DFT results

r²SCAN+rVV10 run on 1T-NiTe2 finished: E_above_hull = 0.0 meV/atom, cohesive energy per atom = 3.55 eV/atom, electronic density of states at the Fermi level N(EF) = 0.52 per eV per atom, bare Sommerfeld coefficient = 3.66 mJ/(mol K²), ρ = 7.68 g/cm3, formation energy with SOC = -0.243 eV/atom [experiment: Sommerfeld coefficient 5.7 mJ/(mol K²) (at low temperatures, from the heat capacity, on a single crystal), density 7.73 g/cm³ (melonite, natural mineral, composition may vary towards NiTe), formation enthalpy -21 kcal/mol (298 K)]
r²SCAN run on Ba2Pt4AgSb3 (space group P-4m2) finished: E_above_hull = 0.0 meV/atom, cohesive energy per atom = 4.54 eV/atom, electronic density of states at the Fermi level N(EF) = 0.41 per eV per atom, bare Sommerfeld coefficient = 9.7 mJ/(mol K²), ρ = 10.66 g/cm3, formation energy with SOC = -0.772 eV/atom
r²SCAN run on Y4Mg3Fe2 (space group P2/m) finished: E_above_hull = 77 meV/atom, cohesive energy per atom = 3.44 eV/atom, electronic density of states at the Fermi level N(EF) = 0.75 per eV per atom, bare Sommerfeld coefficient = 16.02 mJ/(mol K²), ρ = 4.03 g/cm3
r²SCAN run on CrNpOS2 (space group C2/m) finished: E_above_hull = 0.0 meV/atom, cohesive energy per atom = 5.45 eV/atom, electronic density of states at the Fermi level N(EF) = 0.03 per eV per atom, bare Sommerfeld coefficient = 0.35 mJ/(mol K²), ρ = 7.40 g/cm3, formation energy with SOC = -2.099 eV/atom
r²SCAN+rVV10 run on Ag2SnSbSe4 (space group I4/mmm) finished: E_above_hull = 67 meV/atom, cohesive energy per atom = 3.15 eV/atom, electronic density of states at the Fermi level N(EF) = 0.40 per eV per atom, bare Sommerfeld coefficient = 7.60 mJ/(mol K²), ρ = 6.94 g/cm3, formation energy with SOC = -0.223 eV/atom
r²SCAN run on Au3Sb (space group Cmcm) finished: E_above_hull = 116 meV/atom, cohesive energy per atom = 3.11 eV/atom, electronic density of states at the Fermi level N(EF) = 0.29 per eV per atom, bare Sommerfeld coefficient = 2.68 mJ/(mol K²), ρ = 14.93 g/cm3, formation energy with SOC = 0.108 eV/atom
r²SCAN run on Sc2Fe (space group C2/m) finished: E_above_hull = 117 meV/atom, cohesive energy per atom = 4.21 eV/atom, electronic density of states at the Fermi level N(EF) = 0.75 per eV per atom, bare Sommerfeld coefficient = 5.28 mJ/(mol K²), ρ = 4.00 g/cm3
r²SCAN run on Pt5Cu (space group Cmmm) finished: E_above_hull = 6 meV/atom, cohesive energy per atom = 5.48 eV/atom, electronic density of states at the Fermi level N(EF) = 0.89 per eV per atom, bare Sommerfeld coefficient = 12.66 mJ/(mol K²), ρ = 19.55 g/cm3, formation energy with SOC = -0.088 eV/atom
r²SCAN run on LaAg2Ga2 (space group P4/nmm) finished: E_above_hull = 72 meV/atom, cohesive energy per atom = 3.49 eV/atom, electronic density of states at the Fermi level N(EF) = 0.61 per eV per atom, bare Sommerfeld coefficient = 7.15 mJ/(mol K²), ρ = 7.75 g/cm3
r²SCAN run on Ca3In2Ga4 (space group C2/m) finished: E_above_hull = 69 meV/atom, cohesive energy per atom = 3.02 eV/atom, electronic density of states at the Fermi level N(EF) = 0.37 per eV per atom, bare Sommerfeld coefficient = 7.92 mJ/(mol K²), ρ = 4.87 g/cm3
r²SCAN run on BaAg2AuZn (space group Imm2) finished: E_above_hull = 71 meV/atom, cohesive energy per atom = 2.85 eV/atom, electronic density of states at the Fermi level N(EF) = 0.49 per eV per atom, bare Sommerfeld coefficient = 5.75 mJ/(mol K²), ρ = 8.51 g/cm3, formation energy with SOC = -0.314 eV/atom
r²SCAN run on HfZr3C4 (space group Pm-3m) finished: E_above_hull = 4 meV/atom, cohesive energy per atom = 7.76 eV/atom, electronic density of states at the Fermi level N(EF) = 0.12 per eV per atom, bare Sommerfeld coefficient = 2.32 mJ/(mol K²), ρ = 8.03 g/cm3, formation energy with SOC = -1.020 eV/atom
r²SCAN run on LaTa4N6 (space group Cmcm) finished: E_above_hull = 78 meV/atom, cohesive energy per atom = 7.22 eV/atom, electronic density of states at the Fermi level N(EF) = 0.19 per eV per atom, bare Sommerfeld coefficient = 4.8 mJ/(mol K²), ρ = 12.18 g/cm3, formation energy with SOC = -1.348 eV/atom
r²SCAN+U run on Pu3Cl3F5 (space group P-62m) finished: E_above_hull = 98 meV/atom, electronic density of states at the Fermi level N(EF) = 0.86 per eV per atom, bare Sommerfeld coefficient = 22.2 mJ/(mol K²), ρ = 5.98 g/cm3, density of states at the Fermi level with spin-orbit coupling = 0.85 per eV per atom
r²SCAN run on CoGeON (space group P4/mmm) finished: E_above_hull = 530 meV/atom, cohesive energy per atom = 4.26 eV/atom, electronic density of states at the Fermi level N(EF) = 0.21 per eV per atom, bare Sommerfeld coefficient = 1.96 mJ/(mol K²), ρ = 6.83 g/cm3
r²SCAN run on HfCuAu (space group P4/mmm) finished: E_above_hull = 66 meV/atom, cohesive energy per atom = 4.93 eV/atom, electronic density of states at the Fermi level N(EF) = 0.31 per eV per atom, bare Sommerfeld coefficient = 2.22 mJ/(mol K²), ρ = 14.57 g/cm3, formation energy with SOC = -0.390 eV/atom
r²SCAN run on La2Ir3Ge (space group R-3m) finished: E_above_hull = 67 meV/atom, cohesive energy per atom = 6.31 eV/atom, electronic density of states at the Fermi level N(EF) = 0.58 per eV per atom, bare Sommerfeld coefficient = 8.22 mJ/(mol K²), ρ = 13.41 g/cm3, formation energy with SOC = -0.779 eV/atom
r²SCAN run on Sc7Ag2Te2 (space group Imm2) finished: E_above_hull = 32 meV/atom, cohesive energy per atom = 4.07 eV/atom, electronic density of states at the Fermi level N(EF) = 0.76 per eV per atom, bare Sommerfeld coefficient = 19.8 mJ/(mol K²), ρ = 5.08 g/cm3, formation energy with SOC = -0.572 eV/atom
r²SCAN run on TaV (space group P63/mmc) finished: E_above_hull = 23 meV/atom, cohesive energy per atom = 6.40 eV/atom, electronic density of states at the Fermi level N(EF) = 0.64 per eV per atom, bare Sommerfeld coefficient = 3.02 mJ/(mol K²), ρ = 12.2 g/cm3, formation energy with SOC = -0.090 eV/atom
r²SCAN run on CoInPaS3 (space group Cmcm) finished: E_above_hull = 77 meV/atom, cohesive energy per atom = 4.85 eV/atom, electronic density of states at the Fermi level N(EF) = 0.22 per eV per atom, bare Sommerfeld coefficient = 3.06 mJ/(mol K²), ρ = 6.03 g/cm3, formation energy with SOC = -1.121 eV/atom
r²SCAN run on MgCoB (space group P4/nmm) finished: E_above_hull = 56 meV/atom, cohesive energy per atom = 4.37 eV/atom, electronic density of states at the Fermi level N(EF) = 0.21 per eV per atom, bare Sommerfeld coefficient = 1.44 mJ/(mol K²), ρ = 4.51 g/cm3
r²SCAN run on Mg2AgGa3 (space group Pmm2) finished: E_above_hull = 37 meV/atom, cohesive energy per atom = 2.59 eV/atom, electronic density of states at the Fermi level N(EF) = 0.31 per eV per atom, bare Sommerfeld coefficient = 4.44 mJ/(mol K²), ρ = 5.60 g/cm3
r²SCAN run on SrMgAg2Al2 (space group P-3m1) finished: E_above_hull = 32 meV/atom, cohesive energy per atom = 2.98 eV/atom, electronic density of states at the Fermi level N(EF) = 0.37 per eV per atom, bare Sommerfeld coefficient = 5.22 mJ/(mol K²), ρ = 4.70 g/cm3
r²SCAN run on Y3Ge2Se (space group Immm) finished: E_above_hull = 62 meV/atom, cohesive energy per atom = 5.13 eV/atom, electronic density of states at the Fermi level N(EF) = 0.42 per eV per atom, bare Sommerfeld coefficient = 6.00 mJ/(mol K²), ρ = 5.44 g/cm3
r²SCAN run on Ca3NiSi2 (space group Pnma) finished: E_above_hull = 92 meV/atom, cohesive energy per atom = 3.85 eV/atom, electronic density of states at the Fermi level N(EF) = 0.63 per eV per atom, bare Sommerfeld coefficient = 8.94 mJ/(mol K²), ρ = 2.74 g/cm3
r²SCAN run on LaRhAs2 (space group Cmcm) finished: E_above_hull = 67 meV/atom, cohesive energy per atom = 4.91 eV/atom, electronic density of states at the Fermi level N(EF) = 0.33 per eV per atom, bare Sommerfeld coefficient = 3.08 mJ/(mol K²), ρ = 7.79 g/cm3
r²SCAN run on BaRhSn (space group C2/m) finished: E_above_hull = 0.0 meV/atom, cohesive energy per atom = 4.25 eV/atom, electronic density of states at the Fermi level N(EF) = 0.42 per eV per atom, bare Sommerfeld coefficient = 3.00 mJ/(mol K²), ρ = 6.96 g/cm3, formation energy with SOC = -0.673 eV/atom
r²SCAN run on EuIrGe3 (space group I4mm) finished: E_above_hull = 0.0 meV/atom, cohesive energy per atom = 4.83 eV/atom, electronic density of states at the Fermi level N(EF) = 0.46 per eV per atom, bare Sommerfeld coefficient = 5.40 mJ/(mol K²), ρ = 9.48 g/cm3, formation energy with SOC = -0.637 eV/atom
r²SCAN run on Hf2AuN (space group Cmcm) finished: E_above_hull = 0.0 meV/atom, cohesive energy per atom = 6.51 eV/atom, electronic density of states at the Fermi level N(EF) = 0.25 per eV per atom, bare Sommerfeld coefficient = 2.40 mJ/(mol K²), ρ = 15.23 g/cm3, formation energy with SOC = -1.294 eV/atom
r²SCAN run on CaZr2Ni9 (space group R-3m) finished: E_above_hull = 48 meV/atom, cohesive energy per atom = 4.90 eV/atom, electronic density of states at the Fermi level N(EF) = 0.86 per eV per atom, bare Sommerfeld coefficient = 24.5 mJ/(mol K²), ρ = 7.75 g/cm3
r²SCAN+rVV10 run on Ca4GaN (space group Cmcm) finished: E_above_hull = 31 meV/atom, cohesive energy per atom = 3.42 eV/atom, electronic density of states at the Fermi level N(EF) = 0.40 per eV per atom, bare Sommerfeld coefficient = 5.70 mJ/(mol K²), ρ = 2.65 g/cm3
r²SCAN run on Y2Pt6B (space group R-3m) finished: E_above_hull = 0.0 meV/atom, cohesive energy per atom = 6.44 eV/atom, electronic density of states at the Fermi level N(EF) = 0.21 per eV per atom, bare Sommerfeld coefficient = 4.50 mJ/(mol K²), ρ = 15.33 g/cm3, formation energy with SOC = -1.003 eV/atom